First-principles data

[LAK] rutile GeO2 (P42/mnm): computed direct band gap = 2.642 eV [experiment: band gap 4.6 eV (rutile)]
[r²SCAN+rVV10] NiTe₄ (No. 119): volume = 32.0 Å³ per atom
[r2SCAN meta-GGA] Pt₂KP (No. 129): modulus of rigidity (G) = 30 GPa, modulus of elasticity in tension = 75 GPa
[DFT (PBEsol)] Zn₂MgO₃ (No. 139), uniaxial strain ∥ [001]: -0.75%: volume = 9.6 Å³ per atom
[r2SCAN meta-GGA] SrN₆ (No. 68): density = 2.70 g cm⁻³, energy relative to competing phases = 98 meV/atom, E_coh = 4.55 eV/atom [experiment: SrN6 (Fddd): density 2.73 g/cm³]
[DFT (PBE)] WNb₂CN₂ (No. 156): density of states N(E) averaged over approximately E_F ± 0.2 eV = 0.190 states/eV per atom
[DFT (PBE)] Al₃Co (No. 123) (remark: without LO-TO splitting): highest phonon wavenumber at q = 0 (without LO–TO splitting) = 309 cm-1
[r²SCAN+U] Fe₃Na₂O₅ (No. 164) (remark: the magnetic order is undecided): largest atomic magnetic moment = 4.03 Bohr magnetons, magnetisation μ_0M = 0.07 T, magnitude of the spin polarisation P at the Fermi energy = 72 %, magnetic energy difference ΔE = E_other − E_FM (lowest-energy other order) = -23 meV per magnetic atom
[rev-vdW-DF2] rhombohedral GeSe, sheet, 2-layer: energy of cleavage = 0.72 J/m^2
[DFT (PBE)] NbBiO₄ (No. 13): density = 7.43 g cm⁻³, energy relative to competing phases = 8 meV/atom, E_coh = 5.77 eV/atom [experiment: NbBiO4 (phase not stated): density 7.297 g/cm³ (from XRD lattice parameters)]
[r2SCAN meta-GGA] Y₃LuTe₄ (No. 221): density = 6.86 g cm⁻³, E_coh = 4.66 eV/atom, density of states at the Fermi energy = 0.59 per eV per atom
[r²SCAN+rVV10] chalcopyrite InLiTe₂ (No. 122): electron band mass = 0.28 m_e
[r²SCAN+rVV10, for the best-conducting or the mean polarisation] InYTe (No. 129): first plasmon energy E_p (best-conducting or mean polarisation) = 1.71 eV
[DFT (PBE)] c-BN: computed direct band gap = 8.854 eV [experiment: BN (hexagonal (h-BN), P63/mmc): smallest direct gap 6.45 eV (film, doped, 300 K, photocurrent excitation spectroscopy)]
[r²SCAN+U] SrMn5O6 (C2): density = 4.45 g cm⁻³, energy relative to competing phases = 52 meV/atom
[r2SCAN meta-GGA] AlNi₂P₂ (No. 139): volume = 13.0 Å³ per atom